First-principles data

Compound; Symmetry; Theory; Result; observed
L12 CrPt3; Pm-3m; N12; "D(E) averaged from about 0.4 eV below to about 0.4 eV above EF 1.155 states/eV per atom; spin polarisation near the Fermi level 58.51 %; largest atomic spin magnetic moment 2.597 Bohr magnetons"; ordered moment = 2.88 μB (for Cr, polarized neutron diffraction)
La₂PPt₈; Amm2, no. 38; rMS-RPBEl; D(E) averaged from about 0.4 eV below to about 0.4 eV above EF 0.448 states/eV per atom; -